{"compound": "rhombohedral YNi2SbO6", "space_group": "R3", "method": "r2SCAN+U", "net magnetization [μB per atom]": 0.00}
{"compound": "D019 Co3Mo", "space_group": "P63/mmc", "method": "AM05", "ΔE_f [eV/atom]": -0.08, "experiment": "formation enthalpy = -0.05493 eV/atom (298 K, solid-electrolyte emf data)"}